Calculated properties

Task: estimate the r²SCAN+U and HSE06 result for monoclinic AlVO$_3$ (P2$_1$/m, no. 11).
Answer: band center of the strongest IR absorption 450 cm^-1, IR intensity of the most intense mode 854 km/mol, total integrated IR intensity 3626 km/mol and maximum polar-mode LO frequency ω$_{LO}$ 911 cm^-1

Task: estimate the r2SCAN result for TlZnP3O9 (Pbcm).
Answer: formation energy relative to the convex hull 0.0 meV/atom, crystal binding energy relative to isolated atoms 4.95 eV atom⁻¹, crystal density 4.22 g/cm3 and formation energy with SOC -2.128 eV atom⁻¹

Q: What does r2SCAN give for orthorhombic PtCu$_5$Al$_6$ (Immm, no. 71)?
A: The volume-normalised absorption cross-section of a small spherical particle in water over 400–700 nm is 10 μm²/μm³ and the volume-normalised absorption cross-section of a small spherical particle in water over 700–1350 nm is 3.2 μm²/μm³.

Task: estimate the r²SCAN+rVV10 result for monoclinic KSb (P2$_1$/c, no. 14).
Answer: enthalpy of formation -0.57 eV atom⁻¹
When it is measured, the formation enthalpy is -83 kJ/mol, or -0.43 eV/atom (298 K, thermochemical tables).

Task: estimate the r2SCAN result for rhombohedral Y$_2$MnRh$_3$ (R$\bar{3}$m, no. 166).
Answer: stiffness coefficient c$_{11}$ 213 GPa, stiffness coefficient c$_{12}$ 76.1 GPa, stiffness coefficient c$_{13}$ 96.3 GPa, stiffness coefficient c$_{33}$ 238 GPa, stiffness coefficient c$_{44}$ 32.0 GPa and stiffness coefficient c$_{14}$ 8.5 GPa

Task: estimate the MS2 result for hexagonal Sc$_3$Zn$_4$Sn$_2$ (P$\bar{6}$2m, no. 189).
Answer: N(E) within ~0.4 eV of E$_F$ 0.434 states/eV per atom

Q: What does HSE06+SOC give for HgZn2Te3 (Cc)?
A: The ratio of electrical conductivity to relaxation time at 600 K without doping is 4.5e-05 ×10¹⁸ per Ω m s and the ratio of electrical conductivity to relaxation time at 900 K without doping is 0.0033 ×10¹⁸ per Ω m s.

Task: estimate the r2SCAN result for monoclinic Ag$_6$ZnGa$_5$ (C2/m, no. 12).
Answer: density of states at the Fermi energy 0.31 per eV per atom

Task: estimate the r²SCAN with HSE06 band edges result for an O vacancy in monoclinic Na$_4$MgTeO$_6$ (C2, no. 5) (Wyckoff 4c, x = 0.23, y = 0.48, z = 0.3, in the chemical potential limit that most favors the defect) (remark: further charges may be stable).
Answer: formation energy ΔE$_f$ with the Fermi level at the center of the bandgap 1.18 eV

Task: estimate the r2SCAN result for substitutional Ge on the Si site adjacent to substitutional Hf on the Si site in beta-silicon nitride.
Answer: lowest total energy found for defects 3.89 Å apart minus that of the nearest pair in the 0 charge state -0.13 eV

Q: What does PBEsol give for NaLiCl2 (Amm2)?
A: The cell volume per atom is 23.5 A^3/atom.

Q: What does HSE06+SOC give for electron transport in monoclinic Hf$_2$TiNi$_2$Pd$_2$As$_4$ (Pm, no. 6)?
A: The S at carrier concentration 1e+18 cm⁻³ and T = 600 K is 1 μV/K, the S at carrier concentration 1e+19 cm⁻³ and T = 600 K is -1 μV/K, the S at carrier concentration 1e+20 cm⁻³ and T = 600 K is -13 μV/K and the S at carrier concentration 1e+21 cm⁻³ and T = 600 K is -55 μV/K.

Q: What does r2SCAN give for tetragonal Cu$_2$ZnSiSe$_4$ (copper zinc silicon selenide) (I$\bar{4}$, no. 82)?
A: The V$_{zz}$ at the Zn nucleus is -0.83 ×10²¹ V/m², the EFG asymmetry parameter η at the Zn site is 0.00, the Zn NQCC (absolute value) is 2.44 MHz, the highest Zn NQR frequency is 0.733 MHz, the V$_{zz}$ at the Si nucleus is 0.024 ×10²¹ V/m² and the EFG asymmetry parameter η at the Si site is 0.00.

Q: What does r2SCAN give for orthorhombic Sc$_4$IrTe (Pnma, no. 62)?
A: The enthalpy of formation is -0.92 eV atom⁻¹.

Q: What does r2SCAN give for La3Ga2Al3 (Cmcm)?
A: The V$_{zz}$ at the Ga nucleus is -2.15 ×10²¹ V/m², the EFG asymmetry parameter η at the Ga site is 0.98, the Ga NQCC (absolute value) is 8.91 MHz and the highest Ga NQR frequency is 5.12 MHz.

Q: What does r2SCAN give for tetragonal La$_3$Cu$_4$Sb$_4$O$_2$ (I4/mmm, no. 139)?
A: The crystal density is 7.27 g/cm3.